Computed values

We ran r2SCAN on SrPd2H3 (Immm) (no spin) and found that its volume is 11.8 Å³ per atom. When InAu3O2 (Pmma) is calculated with PET-OMat-S (machine-learned potential), the volume is 19.9 Å³ per atom. When B3 AgBr is calculated with MACE-MPA-0 (machine-learned potential), the volume is 31.7 Å³ per atom. In experiments on AgBr (Fm-3m), the volume is 24.04 Å³/atom (diffraction). When zinc-blende AlP (F-43m) (-0.8% biaxial strain in the (110) plane) is calculated with PET-OMAD-S (machine-learned potential), the volume is 20.3 Å³ per atom. We ran r2SCAN on ZrH₃ (Fm3̄m) and found that its volume is 7.0 Å³ per atom. We ran r2SCAN+rVV10 on MnCo₄Al₃ (Im3̄m) and found that its volume is 11.2 Å³ per atom. When TiGa₄ (Im3̄m) (spin-restricted) is calculated with r2SCAN, the volume is 21.0 Å³ per atom. When MoSiC₂ (R3m) is calculated with PET-MAD-S 1.6 (machine-learned potential), the volume is 11.5 Å³ per atom.